NbRb3Se2Te2 [Fmm2] was studied in r²SCAN+rVV10, where its shortest Nb–Se distance equals 2.38 angstrom, its shortest Nb–Te distance equals 2.66 angstrom and its shortest Rb–Se distance equals 3.39 angstrom.
Within r²SCAN+SOC, mobile electrons in BaGa2H2 [P-3m1] (remark: The undoped crystal's own electrons and holes change the coefficient by 10 μV/K or more up to 10²⁰ per cm³ at 300 K, up to 10²⁰ at 600 K and up to 10²⁰ at 900 K, and the second set's often at heavier doping and lower temperature too. Those values hang on the overlap, and on giving electrons and holes the same relaxation time. r2SCAN can close a real gap. HSE06 gives these bands no gap) is found to have a Seebeck coefficient (1e+18 cm⁻³ doping, 900 K) of -30 μV K⁻¹, a Seebeck coefficient (1e+19 cm⁻³ doping, 900 K) of -31 μV K⁻¹, a Seebeck coefficient (1e+20 cm⁻³ doping, 900 K) of -46 μV K⁻¹ and a Seebeck coefficient (1e+21 cm⁻³ doping, 900 K) of -67 μV K⁻¹.
Within r²SCAN with HSE06's shift, amorphous Ge22Sb20Te33Se25 (remark: a learned potential made the glass) is found to have a n(1550 nm) of 3.982.
Within r2SCAN, Ga2LaMgZn2 [P-3m1] is found to have an EFG Vzz (La) of 1.21 ×10²¹ V/m², a La quadrupolar asymmetry parameter ηQ of 0.00, an absolute value of eQV_zz/h at the lanthanum nucleus of 6.04 MHz, a highest NQR transition frequency for La of 1.29 MHz, an EFG Vzz (Mg) of -0.35 ×10²¹ V/m² and a Mg quadrupolar asymmetry parameter ηQ of 0.00.
Within HSE06, GeO6SiSn [P312] is found to have an E_f of -2.08 eV per atom.
Within r2SCAN, the As2CaRu2 (001) surface [I4/mmm] (terminated by half a plane of Ca, with As beneath) is found to have a surface energy of 0.73 J/m2.
Within HSE06, Bi_Si substitutional impurity at the MoSi2(110)∥Si(001) interface (1.12 x 10^14 cm^-2) (remark: a nearly equal site gives another shift; an idealized interface; the same calculation in r2SCAN failed its lab check) is found to have an electron barrier change due to interface doping, ΦBn(doped) − ΦBn(clean) of -0.07 eV.
Within LDA, the AlIn2NP2 (010) surface [Imm2] (d_slab = 9.8 Å) (remark: doubtful: it includes the strain energy of another functional's geometry) is found to have a surface energy of 0.95 J/m2.
Within r2SCAN, In5Mg6Sn [Immm] is found to have an interband imaginary permittivity ε″ at 3 eV of 9.1 and an interband imaginary permittivity ε″ at 5 eV of 1.4.
BBiS4Sr [C2/m] was studied in r²SCAN+rVV10, where its first-order pressure coefficient of the electronic gap equals -113 meV/GPa, its calculated hydrostatic deformation potential of the gap (dE_g/dlnV) equals 3.69 eV, its calculated hydrostatic deformation potential of the lowest direct gap (dE/d ln V) equals 2.90 eV and its bulk modulus equals 32.6 GPa.
A V_B center in Ag2B2S3Se [C2] (under the most favorable growth conditions for the defect) was studied in r²SCAN with HSE06 band edges, where its defect formation energy at the valence band maximum (q = +1) equals 0.78 eV, its defect formation energy at the valence band maximum (q = -1) equals 1.94 eV and its defect formation energy at the valence band maximum (q = -3) equals 4.19 eV.
Within r2SCAN, the lithium hydrogen difluoride (10-14) surface [R-3m] (F-terminated, with LiH beneath) is found to have an energy of occupied surface states above the valence band maximum of 0.56 eV, an E_CBM − ESS (lowest unoccupied surface state) of 0.23 eV and a mean of the two principal surface stresses (tension positive) of -0.5 N/m.
Al6As8MgSi [Pmn2_1] was studied in r2SCAN, where its E_f equals -0.56 eV per atom.
Within r²SCAN+rVV10, amorphous Si41Al38Ca21 oxynitride with 50% N (remark: a learned potential made the glass) is found to have a material density of 3.01 g/cm^3.
In the lab, GaSb (F-43m) shows a defect level above the valence band of 0.037 eV (for Zn, acceptor). In the lab, GaSb (zincblende, F-43m) shows a defect level above the valence band of 0.037 eV (for Zn, acceptor, approximate). Within HSE06, Zn on Ga's site in wurtzite GaSb [P63mc] is found to have an acceptor level (0/−) above Ev of 0.02 eV and an acceptor level (0/−) below Ec of 0.72 eV.
The (010) surface of CrSb2 [Pnnm] (ending in Sb over Cr) was studied in r2SCAN, where its mean of the two principal surface stresses (tension positive) equals 0.9 N/m.
AuHfPdZr [P4mm] was studied in r2SCAN, where its absorptive part ε2 of the interband dielectric function averaged from 800 to 2500 nm equals 33.
Within HSE06, the Ba3CuPd3 (001) surface [C2/m] (d_slab = 14.9 Å) (remark: doubtful: it includes the strain energy of another functional's geometry) is found to have a surface energy of 0.53 J/m2.
Experiment gives unstrained Co2Ta (Fd-3m) a volume of 12.59 Å³/atom (diffraction). Within EAM (force field), Co2Ta [Fd-3m] (-1.5% [111] uniaxial strain) is found to have a mean atomic volume of 13.0 A^3/atom.
A Ti_Sm center in O5S2Sm2Ti2 [I4/mmm] (under the most favorable growth conditions for the defect) was studied in r²SCAN with HSE06 band edges (remark: further charges may be stable), where its defect formation energy at the valence band maximum (q = 0) equals 1.33 eV.
Within r2SCAN, C15 Cr2Nb [Fd-3m] is found to have a TCR at 300 K of 0.38 % per K, an electrical resistivity at 77 K of 6.9 μΩ-cm, a resistivity of a 8 nm nanowire along the most favorable of the three axes at 300 K of 71 μΩ-cm, a current-weighted MFP at 300 K of 2.3 nm, a τ_Drude (300 K) of 5.3 fs and a carrier thermal conductivity at 300 K according to the Wiedemann–Franz law of 13 W/(m·K).
PtV11 [Immm] was studied in r2SCAN, where its modulus of elasticity in shear equals 59.6 GPa, its modulus of elasticity equals 163 GPa, its transverse contraction ratio equals 0.37, its D_calc equals 7.86 g/cm^3, its bulk modulus equals 208 GPa and its elastic anisotropy index Aᵁ equals 0.61.
Within r2SCAN, HfSiV [P4/nmm] is found to have a CIELAB a* − b* of -2.7.
the amorphous In0.6Y0.4O0.91N0.39–GaAs interface was studied in r2SCAN (remark: a learned potential made the glass; this method failed its lab check), where its density of the dielectric equals 5.823 g/cm^3 and its optical permittivity of the dielectric equals 5.106.
RhSn2 [Fm-3m] ((001)-plane biaxial strain: +2%, cell clamped out of plane) was studied in HISS, where its lowest Γ-point phonon frequency excluding acoustic modes (imaginary reported as negative) equals 128.7 cm⁻¹.
Within r²SCAN+rVV10, Br6LaLiRb2 [P2_1/c] is found to have an electron density-of-states effective mass of 33 m₀, a conduction-band effective DOS at 300 K of 4.7e+21 cm^-3, a CB1–CB2 separation of 0.00 eV, a mh of 4.7 m₀, an effective hole mass for density of states calculations of 9.5 m₀ and an effective density of states in the valence band at 300 K of 7.4e+20 cm^-3.
Within r2SCAN, GaInO5Sn [P2/m] is found to have a Fröhlich coupling constant α for electrons of 1.20, an electron polaron binding energy of 80 meV, an electron effective mass including polaronic renormalisation of 0.31 m₀ and an average energy of the polar longitudinal-optic modes of 65 meV.
Rb2STe2V [P-1] was studied in HSE06, where its calculated direct band gap equals 1.99 eV, its calculated band gap with SOC equals 1.81 eV and its calculated SOC-corrected minimum direct gap equals 1.92 eV.
N6Si4Sn [P2_1/m] was studied in r2SCAN, where its bulk modulus B0 equals 97 GPa.
Na8Bi2Se [Immm] was studied in r²SCAN+rVV10, where its mh* along a equals 0.23 m₀, its b-axis hole effective mass equals 1.5 m₀ and its mh* along c equals 6.2 m₀.
FrRb2TaTe4 [I-42m] was studied in r²SCAN+rVV10, where its distance to the convex hull equals 28 meV atom⁻¹, its D_calc equals 5.10 g/cm^3 and its formation energy E_f calculated with spin–orbit coupling (SOC) equals -0.930 eV per atom.
Within r²SCAN+rVV10, AlNa3Se3 [P2_1/c] is found to have a distance to the convex hull of 0.0 meV atom⁻¹, an E_coh per atom of 3.45 eV per atom and a D_calc of 3.19 g/cm^3.